{"formula": "Ga2NiZn8", "sg": "C2/m, monoclinic", "xc": "r2SCAN", "energy above the convex hull [meV per atom]": 92, "cohesive energy per atom [eV/atom]": 2.02, "density of states at the Fermi level [per eV per atom]": 0.23, "γ_band [mJ/(mol K²)]": 5.9, "mass density [g/cm³]": 7.24}
{"formula": "Hf4GeP", "sg": "P4/mcc", "xc": "r2SCAN", "energy above the convex hull [meV per atom]": 15, "cohesive energy per atom [eV/atom]": 6.34, "density of states at the Fermi level [per eV per atom]": 0.32, "γ_band [mJ/(mol K²)]": 4.44, "mass density [g/cm³]": 12.3, "formation energy with SOC [eV/atom]": -0.893}
{"formula": "FrSe2U", "sg": "P6_3/mmc, hexagonal", "xc": "r2SCAN+rVV10", "energy above the convex hull [meV per atom]": 0.0, "density of states at the Fermi level [per eV per atom]": 0.10, "γ_band [mJ/(mol K²)]": 1.00, "mass density [g/cm³]": 7.46, "formation energy with SOC [eV/atom]": -1.557}
{"formula": "α-Fe", "xc": "r2SCAN", "phonon entropy at 50 K [J/(mol K)]": 1.2, "phonon entropy at 100 K [J/(mol K)]": 6.5, "phonon entropy at 200 K [J/(mol K)]": 18.1, "phonon entropy at 298 K [J/(mol K)]": 26.8, "phonon entropy at 600 K [J/(mol K)]": 43.4, "phonon entropy at 1000 K [J/(mol K)]": 55.9, "experimental value": "standard entropy 27.3 J/(mol K) (298.15 K, evaluated compilation)"}
{"formula": "Ag3Ba2GaZn4", "sg": "P-4m2, tetragonal", "xc": "r2SCAN", "energy above the convex hull [meV per atom]": 63, "cohesive energy per atom [eV/atom]": 2.37, "density of states at the Fermi level [per eV per atom]": 0.48, "γ_band [mJ/(mol K²)]": 11.4, "mass density [g/cm³]": 6.71}
{"formula": "Au3Ba2Bi4In", "sg": "P-4m2, tetragonal", "xc": "r2SCAN+rVV10", "energy above the convex hull [meV per atom]": 83, "cohesive energy per atom [eV/atom]": 3.39, "density of states at the Fermi level [per eV per atom]": 0.29, "γ_band [mJ/(mol K²)]": 7.0, "mass density [g/cm³]": 10.13, "formation energy with SOC [eV/atom]": -0.496}
{"formula": "Cr6V7", "sg": "R-3m, rhombohedral", "xc": "PBEsol+DMFT", "electronic specific heat coefficient Cel/T [mJ/(mol K²)]": 50.83}
{"formula": "orthorhombic SiSr2", "xc": "r2SCAN", "phonon entropy at 50 K [J/(mol K)]": 18.9, "phonon entropy at 100 K [J/(mol K)]": 49.5, "phonon entropy at 200 K [J/(mol K)]": 93.6, "phonon entropy at 298 K [J/(mol K)]": 121.8, "phonon entropy at 600 K [J/(mol K)]": 173.1, "phonon entropy at 1000 K [J/(mol K)]": 211.2}
{"formula": "AuBe5-type Ni5Zr", "xc": "r2SCAN", "energy above the convex hull [meV per atom]": 0.0, "cohesive energy per atom [eV/atom]": 5.13, "density of states at the Fermi level [per eV per atom]": 0.68, "γ_band [mJ/(mol K²)]": 9.66, "mass density [g/cm³]": 8.70, "experimental value": "Sommerfeld coefficient 34.5 mJ/(mol K²) (AuBe5 type)"}
{"formula": "CoMo3", "sg": "Immm, orthorhombic", "case": "+0.5% uniaxial strain along [001]", "xc": "PBEsol+DMFT", "electronic specific heat coefficient Cel/T [mJ/(mol K²)]": 25.132}
{"formula": "AuCNb2", "sg": "R3m, rhombohedral", "xc": "r2SCAN", "energy above the convex hull [meV per atom]": 28, "cohesive energy per atom [eV/atom]": 6.42, "density of states at the Fermi level [per eV per atom]": 0.68, "γ_band [mJ/(mol K²)]": 6.44, "mass density [g/cm³]": 10.96, "formation energy with SOC [eV/atom]": -0.457}
{"formula": "Pd6CuAg2", "sg": "C2/m", "xc": "r2SCAN", "energy above the convex hull [meV per atom]": 16, "cohesive energy per atom [eV/atom]": 3.85, "density of states at the Fermi level [per eV per atom]": 0.96, "γ_band [mJ/(mol K²)]": 20.43, "mass density [g/cm³]": 11.24}
{"formula": "Co4Ir6MoRu", "sg": "P-1, triclinic", "xc": "PBEsol+DMFT", "electronic specific heat coefficient Cel/T [mJ/(mol K²)]": 44.64}
{"formula": "Ge6Ir7Tm4", "sg": "Im-3m, cubic", "xc": "r2SCAN", "remark": "4f levels left out", "energy above the convex hull [meV per atom]": 0.0, "density of states at the Fermi level [per eV per atom]": 0.29, "γ_band [mJ/(mol K²)]": 11.7, "mass density [g/cm³]": 14.33, "formation energy with SOC [eV/atom]": -0.978}
{"formula": "CCr2P2", "sg": "R-3m, rhombohedral", "xc": "PBEsol+DMFT", "electronic specific heat coefficient Cel/T [mJ/(mol K²)]": 14.910}
{"formula": "Ca2CuRh4Sb3", "sg": "P-4m2, tetragonal", "xc": "r2SCAN", "energy above the convex hull [meV per atom]": 38, "cohesive energy per atom [eV/atom]": 4.41, "density of states at the Fermi level [per eV per atom]": 0.55, "γ_band [mJ/(mol K²)]": 13.1, "mass density [g/cm³]": 7.66, "formation energy with SOC [eV/atom]": -0.663}
{"formula": "BrCuH6N2", "sg": "C2/c, monoclinic", "xc": "r2SCAN+rVV10", "CV at 50 K [J/(mol K)]": 44, "CV at 100 K [J/(mol K)]": 72, "CV at 200 K [J/(mol K)]": 101, "CV at 298 K [J/(mol K)]": 120, "CV at 600 K [J/(mol K)]": 159, "CV at 1000 K [J/(mol K)]": 189}
{"formula": "orthorhombic B2Mo2Ni", "xc": "r2SCAN", "energy above the convex hull [meV per atom]": 0.0, "cohesive energy per atom [eV/atom]": 6.16, "density of states at the Fermi level [per eV per atom]": 0.35, "γ_band [mJ/(mol K²)]": 4.15, "mass density [g/cm³]": 8.85, "experimental value": "density 8.4 g/cm³"}
{"formula": "AlNiPdTi", "sg": "F-43m, cubic", "xc": "r2SCAN", "energy above the convex hull [meV per atom]": 40, "cohesive energy per atom [eV/atom]": 4.92, "density of states at the Fermi level [per eV per atom]": 0.83, "γ_band [mJ/(mol K²)]": 7.80, "mass density [g/cm³]": 7.21}
{"formula": "Ba4Pd3", "sg": "I-43d, cubic", "xc": "r2SCAN", "energy above the convex hull [meV per atom]": 19, "cohesive energy per atom [eV/atom]": 3.43, "density of states at the Fermi level [per eV per atom]": 0.41, "γ_band [mJ/(mol K²)]": 6.79, "mass density [g/cm³]": 6.10}
{"formula": "AsMg2Ni4P3", "sg": "Amm2, orthorhombic", "case": "+3.6% shear strain between [100] and [001]", "xc": "PBEsol+DMFT", "electronic specific heat coefficient Cel/T [mJ/(mol K²)]": 11.26}
{"formula": "Fe2Ge2Y", "sg": "I4/mmm, tetragonal", "case": "double counting: fixed, bands: pbesol, kelvin: 600", "xc": "PBEsol+DMFT at 600 K with a fixed double counting, paramagnetic", "calculated paramagnetic-phase band gap from dynamical mean-field theory [eV]": 0.0, "m*/m_DFT from DMFT": 3.39, "DMFT Sommerfeld coefficient Cel/T per formula unit [mJ/(mol K²)]": 57.5, "largest dynamically screened local magnetic moment along a single axis in the paramagnetic phase (DMFT) [μ_B]": 1.60, "highest DMFT-calculated instantaneous local moment along the quantization axis [μ_B]": 2.24, "experimental value": "Fe2Ge2Y (I4/mmm): band gap 0 eV (a metal, no gap); Fe2Ge2Y (ThCr2Si2 type, I4/mmm): Sommerfeld coefficient 100 mJ/(mol K²) (heat capacity)"}
{"formula": "NiPdAu2O4", "sg": "C2/m", "xc": "r2SCAN+U", "energy above the convex hull [meV per atom]": 0.0, "density of states at the Fermi level [per eV per atom]": 0.06, "γ_band [mJ/(mol K²)]": 1.20, "mass density [g/cm³]": 10.37, "formation energy with SOC [eV/atom]": -0.662}
{"formula": "Ni2ZnSn3Pb", "sg": "Cm", "xc": "PBEsol+DMFT", "electronic specific heat coefficient Cel/T [mJ/(mol K²)]": 6.916}
{"formula": "Ag2La3Zn2", "sg": "Immm, orthorhombic", "xc": "r2SCAN", "energy above the convex hull [meV per atom]": 23, "cohesive energy per atom [eV/atom]": 3.23, "density of states at the Fermi level [per eV per atom]": 0.75, "γ_band [mJ/(mol K²)]": 12.39, "mass density [g/cm³]": 6.99}
{"formula": "AcGaN", "sg": "R-3m", "xc": "r2SCAN, harmonic", "first phonon band gap edge ratio from r2SCAN (upper/lower, 1 when there is no gap)": 1.37, "r2SCAN-calculated energy of zero-point motion [meV per atom]": 39.5, "r2SCAN phonon entropy Sph(298 K) [J/(mol K)]": 92.7}
{"formula": "monoclinic GeP", "sg": "C2/m, monoclinic", "xc": "r2SCAN+rVV10", "CV at 50 K [J/(mol K)]": 9.6, "CV at 100 K [J/(mol K)]": 22.4, "CV at 200 K [J/(mol K)]": 38.0, "CV at 298 K [J/(mol K)]": 43.8, "CV at 600 K [J/(mol K)]": 48.2, "CV at 1000 K [J/(mol K)]": 49.2, "experimental value": "heat capacity 44.36 J/(mol K) (298.15 K, low-temperature calorimetry)"}
{"formula": "Cd2SeS", "sg": "P-4m2", "xc": "r2SCAN+rVV10", "CV at 50 K [J/(mol K)]": 39.6, "CV at 100 K [J/(mol K)]": 67.6, "CV at 200 K [J/(mol K)]": 88.4, "CV at 298 K [J/(mol K)]": 94.4, "CV at 600 K [J/(mol K)]": 98.4, "CV at 1000 K [J/(mol K)]": 99.2}
{"formula": "InPt3Si4Y2", "sg": "P-4m2, tetragonal", "xc": "r2SCAN", "energy above the convex hull [meV per atom]": 53, "cohesive energy per atom [eV/atom]": 5.60, "density of states at the Fermi level [per eV per atom]": 0.26, "γ_band [mJ/(mol K²)]": 6.2, "mass density [g/cm³]": 9.17, "formation energy with SOC [eV/atom]": -0.956}
{"formula": "Ni2Ta", "sg": "Fd-3m, cubic", "xc": "PBEsol+DMFT", "electronic specific heat coefficient Cel/T [mJ/(mol K²)]": 11.934}
{"formula": "Cu2GeS3", "sg": "Imm2, orthorhombic", "xc": "r2SCAN", "CV at 50 K [J/(mol K)]": 39.0, "CV at 100 K [J/(mol K)]": 80.4, "CV at 200 K [J/(mol K)]": 121.8, "CV at 298 K [J/(mol K)]": 135.6, "CV at 600 K [J/(mol K)]": 145.8, "CV at 1000 K [J/(mol K)]": 148.2, "experimental value": "Cu2GeS3 (high-temperature, F-43m): heat capacity 151 J/(mol K) (300 K)"}
{"formula": "Ca2Ir2GaSn3", "sg": "Cm", "xc": "r2SCAN", "energy above the convex hull [meV per atom]": 10, "cohesive energy per atom [eV/atom]": 4.51, "density of states at the Fermi level [per eV per atom]": 0.40, "γ_band [mJ/(mol K²)]": 7.60, "mass density [g/cm³]": 8.60, "formation energy with SOC [eV/atom]": -0.626}